As measured, BaGa4Se7 (Pc) has a volume of 26.01 Å³/atom (93 K, diffraction). According to PBEsol, BaGa4Se7 [Pc] has an average volume per atom of 25.9 Å3/atom.
According to r2SCAN+rVV10, MoSeS [P-3m1, trigonal] (at 300 K) has a frequency at which the normalised accumulated lattice thermal conductivity reaches 50% of 85 cm^-1 and a frequency at which the normalised accumulated lattice thermal conductivity reaches 90% of 143 cm^-1.
According to r²SCAN, CdSn3Se2Te2 [R3m, rhombohedral] has an average volume per atom of 28.8 Å3/atom.
At the derived from the RPA on formation and cohesion (on r2SCAN's orbitals) level, Li2SnF6 [P-31m, trigonal] shows a random-phase approximation (RPA) formation energy E_f normalized per F atom of -4.41 eV.